Simulation summary

crystal; symmetry; theory; remark; result; expt.
In₃Ag₁₂Mg; #123; DFT (r2SCAN); -; "NN Ag–Ag separation 2.90 Å; minimum magnesium–silver bond distance d_min 2.90 Å; minimum silver–indium bond distance d_min 2.94 Å"; -
FeSn2; I4/mcm; DFT (PBEsol); -; "current-weighted electron mean free path at 300 K 19 nm; absolute spin polarisation of the current 0.0 %"; -
CaYMg14; P-6m2; DFT (r2SCAN); metallic, and in good metals electrons carry most of the heat; "Pugh ratio (K/G) 4.04; compressional wave velocity 4.97 km/s; vt 2.15 km/s; Debye sound velocity vD 2.42 km/s; T_Debye 248 K; minimum lattice thermal conductivity κ_min 0.61 W/m-K"; -
YCuSnSe3; P21/m; DFT (r2SCAN); -; "convex hull distance ΔE_hull 57 meV per atom; crystal binding energy relative to isolated atoms 4.20 eV per atom; ρ 5.71 g/cm^3; formation energy with SOC -1.056 eV per atom"; -
K4PH; C2/c; r2SCAN+rVV10 shifted to the HSE06 gap; -; "n (λ = 589 nm, E at 9° to a) 2.19; refractive index along the b axis at 589 nm 1.94; refractive index at 589 nm approximately along c* 2.43"; -
NiIr₂Ge; #69; DFT (r2SCAN); -; atomic volume 13.2 Å3/atom; -
RbCO₂N₄; #15; r2SCAN+rVV10; -; atomic volume 13.6 Å3/atom; volume 13.92 Å³/atom (153 K, diffraction)
YMn6Sn6; P6/mmm; DFT (r2SCAN); -; "shear modulus 47.4 GPa; tensile modulus 112 GPa; Poisson ratio (ν) 0.18; ρ 7.35 g/cm^3; B 57.1 GPa; Ranganathan–Ostoja-Starzewski anisotropy index 0.07"; -